When TaZr3C2N2 in R-3m ((0001)-plane biaxial strain: +3%) is calculated with r²SCAN, the a is 3.339 Å, the length of lattice vector c is 31.14 Å, the theoretical density is 8.397 g cm⁻³, the mean distance to the closest neighbouring atom is 2.305 Å, the minimum first-shell coordination distance d_min of C is 2.289 Å and the distance from carbon to the furthest atom in its first coordination sphere is 2.321 Å.
When Pb2Sn2S2TeSe in Pm (+2.4% axial strain in the [100] direction) is calculated with r2SCAN+rVV10, the a is 4.755 Å, the b is 4.144 Å, the length of lattice vector c is 11.69 Å, the theoretical density is 6.649 g cm⁻³, the mean distance to the closest neighbouring atom is 2.761 Å and the minimum first-shell coordination distance d_min of Pb is 2.855 Å.
When B20 MnSi in P213 (at 10 GPa) is calculated with GGA-PBEsol, the a is 4.409 Å, the theoretical density is 6.433 g cm⁻³, the mean distance to the closest neighbouring atom is 2.234 Å, the minimum first-shell coordination distance d_min of Mn is 2.234 Å, the distance from manganese to the furthest atom in its first coordination sphere is 2.705 Å and the volumetric strain is -4.082 %. As measured, MnSi (P213) at ambient pressure has a = 4.56 Å and a density of 5.9 g/cm³ (288 K).
When C18H12CuS12 in P-1 is calculated with r2SCAN+D3(BJ), the a is 6.364 Å, the b is 7.268 Å, the length of lattice vector c is 12.03 Å, the theoretical density is 2.098 g cm⁻³ and the mean distance to the closest neighbouring atom is 1.372 Å.
We ran r²SCAN on AlNb4 in Fmmm (+0.75% axial strain in the [001] direction) and found that its a is 3.396 Å, its b is 4.431 Å, its length of lattice vector c is 23.36 Å, its theoretical density is 7.532 g cm⁻³, its mean distance to the closest neighbouring atom is 2.791 Å and its minimum first-shell coordination distance d_min of Nb is 2.791 Å.
When Mo substituting for W (next to 8 Al and 4 Co) in W4CoCuAl10 in P4/mmm (12.5% Mo) is calculated with r²SCAN, the a is 3.759 Å, the length of lattice vector c is 16.38 Å, the mean dopant–neighbour distance over the 12 closest atoms is 2.697 Å and the ΔV_atom/V_atom is 0.072 %.
We ran HSE on Zn4SSeTe2 in R3m and found that its a is 4.147 Å and its length of lattice vector c is 40.59 Å.
We ran r2SCAN+rVV10 on Ca substituting for Ti in 1T-TiS2 in P-3m1 (1 in 9) and found that its a is 3.476 Å, its length of lattice vector c is 5.628 Å, its mean dopant–neighbour distance over the 6 closest atoms is 2.669 Å and its ΔV_atom/V_atom is 1.873 %.
We ran r²SCAN on Ga3NiCo2 in P4/mmm ((001)-plane biaxial strain: -0.5%) and found that its a is 2.763 Å, its length of lattice vector c is 9.148 Å, its theoretical density is 9.169 g cm⁻³, its mean distance to the closest neighbouring atom is 2.472 Å, its minimum first-shell coordination distance d_min of Ga is 2.462 Å and its distance from gallium to the furthest atom in its first coordination sphere is 3.130 Å.
We ran GGA-PBE on Al2NiY in Cmcm and found that its a is 4.057 Å, its b is 10.279 Å and its length of lattice vector c is 6.876 Å.
When CsCl-type PdLu is calculated with PBE+D3, the a is 3.400 Å. When it is measured, a = 3.422 Å (diffraction).
When rock-salt HfN in Fm-3m (-0.8% axial strain in the [111] direction) is calculated with r²SCAN, the a is 4.521 Å, the theoretical density is 13.84 g cm⁻³, the mean distance to the closest neighbouring atom is 2.261 Å, the minimum first-shell coordination distance d_min of Hf is 2.261 Å, the distance from hafnium to the furthest atom in its first coordination sphere is 2.261 Å and the ⟨ε_⊥⟩ is 0.252 %. Experiment gives unstrained HfN (Fm-3m) a density of 14 g/cm³ (theoretical density). Experiment gives unstrained HfN (rock-salt, Fm-3m) a = 4.54 Å.
When SrMgAl4 in P6/mmm is calculated with r²SCAN, the a is 4.612 Å, the length of lattice vector c is 7.312 Å, the theoretical density is 2.711 g cm⁻³, the mean distance to the closest neighbouring atom is 2.857 Å, the minimum first-shell coordination distance d_min of Sr is 3.465 Å and the distance from strontium to the furthest atom in its first coordination sphere is 3.656 Å.
We ran r²SCAN on CuAuSrSi2 in I-4m2 (+0.8% axial strain in the [001] direction) and found that its a is 4.272 Å, its length of lattice vector c is 10.20 Å, its theoretical density is 7.214 g cm⁻³, its mean distance to the closest neighbouring atom is 2.626 Å, its minimum first-shell coordination distance d_min of Sr is 3.254 Å and its distance from strontium to the furthest atom in its first coordination sphere is 3.326 Å.
When Sn3MoS4Te4 in Cm is calculated with r²SCAN, the a is 13.38 Å, the b is 8.104 Å and the length of lattice vector c is 7.841 Å.
When Mo2TiSe6 in P3m1 ((0001)-plane biaxial strain: -1%) is calculated with r2SCAN+D3(BJ), the a is 3.325 Å, the length of lattice vector c is 19.32 Å, the theoretical density is 6.405 g cm⁻³, the mean distance to the closest neighbouring atom is 2.526 Å, the minimum first-shell coordination distance d_min of Mo is 2.528 Å and the distance from molybdenum to the furthest atom in its first coordination sphere is 2.530 Å.